Compound & Symmetry & System & Method & Remark & Result & observed \\
\hline
CaPd6Sb4 & P-6m2 & (30-31) surface & r2SCAN & - & specific surface energy 0.78 J/m^2 & - \\
BaSm2PtO5 & P4/mbm & F on O's site, site 2b at 0 0 0.5 & r2SCAN with HSE06 band edges & - & no-phonon line energy for hole trapping by the defect in charge state 0 2.95 eV; lattice relaxation energy for hole capture by the 0 charge state 1.11 eV; mean phonon energy of the q → q + 1 hole-capture transition with q = 0 69 meV; lower limit of the Huang-Rhys parameter for hole capture at q = 0 16.2; classical barrier for nonradiative hole capture in charge state 0 0.76 eV; emission peak energy for radiative hole capture in charge state 0 1.84 eV & - \\
triclinic CuAlBr3Cl & P1, no. 1 & - & r2SCAN+rVV10 & - & NN Al–Cl separation 2.16 Å; NN Al–Br separation 2.32 Å; NN Cu–Cl separation 2.32 Å & - \\
I-42d CuInSe2(110) on Pm-3m SrTiO3(110) & - & - & r2SCAN+rVV10 with HSE06 band edges & - & valence band offset of CuInSe2 with respect to SrTiO3 2.51 eV; conduction band offset of CuInSe2 with respect to SrTiO3 -0.0846 eV & - \\
orthorhombic Ba15O14 & Fmmm, no. 69 & - & optB86b-vdW & - & mean atomic volume 21.8 Å^3/atom & - \\
GeTeSe glass (atomic ratio Ge:Te:Se = 23:29:48) & - & - & r2SCAN+rVV10 & a learned potential made the glass & volumetric mass density 4.65 g/cm3 & - \\
monoclinic Sc8MgC5 & C2/m, no. 12 & - & r2SCAN & - & NN Sc–C separation 2.21 Å; distance between nearest magnesium atoms 3.35 Å & - \\
orthorhombic Pt5Ag & Cmmm, no. 65 & - & r2SCAN & - & mean atomic volume 15.5 Å^3/atom & - \\
double perovskite La2MnTiO6 & - & T = 600 K & r2SCAN+U & - & cubic force at classical thermal amplitudes (% of harmonic) 21; percent 4-phonon contribution to τ⁻¹ of heat-carrying phonons 11; coherence contribution to lattice thermal conductivity in percent 33 & - \\
cubic lithium iodide (LiI) & Fm-3m, no. 225 & - & optB88-vdW & - & bulk elastic modulus 22 GPa & bulk modulus = 17.3 GPa (ultrasonic) \\
KIO4 & I41/a & self-trapped hole & r2SCAN & - & polaron binding energy 1.07 eV; energy level above the valence band maximum 2.98 eV; distortion energy E_dist 1.91 eV & - \\
Pd6Ag2B & Fm-3m & - & mBEEF & - & mean atomic volume 14.6 Å^3/atom & - \\
orthorhombic PdPt3Cu2 & Fddd, no. 70 & - & r2SCAN & - & unscreened Drude plasma energy 2.96 eV; minimum unscreened ħω_p over polarizations 2.60 eV; quasi-static Q_LSPR (−ε1/ε2) at 633 nm 0.70; percentage of solar radiation absorbed by an opaque slab 29 %; luminous transmittance T_lum for a 10 nm thin film 20 %; hyperbolic window width 0.00 eV & - \\
R-3m CsICl2(01-12) on Pnnm OsAs2(001) & - & - & r2SCAN+rVV10 & - & work of separation W_sep 1.27 J/m^2; shortest distance across the interface 2.40 Å; interface dipole (ID) 1.67 eV & - \\
rhombohedral Mg2FeCo3 & R-3m, no. 166 & - & r2SCAN & - & DOS at the Fermi level 0.57 per eV per atom & - \\
cubic zirconium(IV) nitride (Zr3N4) & Fd-3m, no. 227 & - & r2SCAN & - & mean atomic volume 13.6 Å^3/atom & Zr3N4 (I-43d): volume = 10.94 Å³/atom (diffraction) \\
rhombohedral Mo2Cr3Fe & R-3m, no. 166 & - & OFR2 & - & DOS near EF (about ±0.2 eV) 1.407 states/eV per atom & - \\
rhombohedral Li2InSbBr6 & R-3, no. 148 & - & r2SCAN+rVV10 shifted to the HSE06 gap & - & calculated onset–gap separation (E_onset − E_gap) 0.11 eV; direct optical absorption onset E_onset at 10 μm⁻¹ 3.03 eV; α_dir(589 nm) 0.00 per μm; η_max of an ideal 0.5 μm thick solar cell (direct transitions only) 11.1 % & - \\
Mg2IrCu & P4/mmm & - & r2SCAN & - & NN Mg–Cu separation 2.68 Å; NN Mg–Ir separation 2.68 Å & - \\
orthorhombic SmAuAl & Pnma, no. 62 & - & r2SCAN & - & phonon energy at which the cumulative resistivity at 77 K reaches 50% of its total 9.6 meV & - \\
monoclinic bismuth ferrite (BiFeO3) & C2/c, no. 15 & - & r2SCAN+U & - & hole effective mass at 8° from the c* axis 1.2 m_0; mh* (8° from a) 2.7 m_0; hole effective mass along [010] 4.2 m_0 & - \\
monoclinic yttrium manganite (YMnO3) & P21/c, no. 14 & - & r2SCAN+U & - & E_above_hull 88 meV per atom; crystal density 5.03 g/cm3 & YMnO3 (hexagonal, P63cm): density = 5.14 g/cm³ (single crystal) \\
Gd2Si0.25Ge0.75O5 & P21/c, no. 14 & substitutionally disordered alloy & r2SCAN & - & ⟨dNN(Si–O)⟩ 1.64 Å; ⟨dNN(Ge–O)⟩ 1.75 Å & - \\
monoclinic Ca2Cu2Au & C2/m, no. 12 & - & r2SCAN & - & avg. Bader charge (Ca) 1.36 e; avg. Bader charge (Cu) -0.74 e; avg. Bader charge (Au) -1.25 e & - \\